PBEsol+D3(BJ) predicts that BaMgTe2 [#160] has a frequency of the lowest Γ-point optical mode (negative values denote imaginary frequencies) of 85.33 cm-1.
GGA-PBEsol gives In3Ru [#136] (+2.4% biaxial strain in the (110) plane) a frequency of the lowest Γ-point optical mode (negative values denote imaginary frequencies) of 44.44 cm-1, a lattice thermal conductivity (κxx + κyy + κzz)/3 at 300 K of 3.310 W/m·K, a phonon thermal conductivity perpendicular to the c-axis at 300 K of 3.526 W/m·K, a c-axis lattice thermal conductivity at 300 K of 2.877 W/m·K and a κl,avg (300 K, no isotope scattering) of 3.321 W/m·K. When unstrained In3Ru (P42/mnm) is measured, the thermal conductivity is 2 W/(m K) (polycrystal, 290 K, steady state). When unstrained In3Ru (P42/mnm) is measured, the thermal conductivity is 5.5 W/(m K) (300 K, less the electrons' part, lattice part).
HISS+SOC gives Ba6MgO8Zn [#155] a frequency of the lowest Γ-point optical mode (negative values denote imaginary frequencies) of 58.55 cm-1.
DFT-LDA gives dititanium carbide (Ti2C) [#164] a frequency of the lowest Γ-point optical mode (negative values denote imaginary frequencies) of 265.0 cm-1.
GGA-PBEsol predicts that Na2ZnSnSTe3 [Cm] (on the lattice of Ag2ZnSnSTe3) has a frequency of the lowest Γ-point optical mode (negative values denote imaginary frequencies) of 11.49 cm-1.
PET-MAD-S 1.6 (machine-learned potential) predicts that BrI3N4Th4 [#107] has a frequency of the lowest Γ-point optical mode (negative values denote imaginary frequencies) of 57.97 cm-1.
r²SCAN gives InMn [#191] (+2% uniaxial strain along [11-20], other dimensions held) a frequency of the lowest Γ-point optical mode (negative values denote imaginary frequencies) of 56.43 cm-1.
PET-OMat-S (machine-learned potential) gives Ag7Pt2 [#139] a frequency of the lowest Γ-point optical mode (negative values denote imaginary frequencies) of 29.97 cm-1.
vdW-DF2 gives O6SnSrW [#149] a frequency of the lowest Γ-point optical mode (negative values denote imaginary frequencies) of 66.42 cm-1.
HISS gives AlC2 [P6/mmm] (on the lattice of AlB2) a frequency of the lowest Γ-point optical mode (negative values denote imaginary frequencies) of -1325 cm-1.
PET-OMat-S (machine-learned potential) predicts that HfO4Sr2 [#55] (+3% biaxial strain in the (001) plane, other dimensions held) has a frequency of the lowest Γ-point optical mode (negative values denote imaginary frequencies) of 32.74 cm-1.
optB88-vdW predicts that BrH3S [#160] (-1.5% uniaxial strain along [1-100]) has a frequency of the lowest Γ-point optical mode (negative values denote imaginary frequencies) of 123.5 cm-1.
MACE-MPA-0 (machine-learned potential) gives AsTeY [#129] (on the lattice of ScAsTe) a frequency of the lowest Γ-point optical mode (negative values denote imaginary frequencies) of -66.08 cm-1.
r²SCAN gives AlIn2N4Y [#111] a frequency of the lowest Γ-point optical mode (negative values denote imaginary frequencies) of 123.3 cm-1, an average electronic part of the relative permittivity of 6.314 and a directionally averaged long-wavelength refractive index of 2.513.
PET-OMAD-S (machine-learned potential) gives Nb5MoC3N3 [P3m1] a frequency of the lowest Γ-point optical mode (negative values denote imaginary frequencies) of 82.19 cm-1.
PET-OMat-S (machine-learned potential) gives TaMo7 [I4/mmm] a frequency of the lowest Γ-point optical mode (negative values denote imaginary frequencies) of 129.8 cm-1.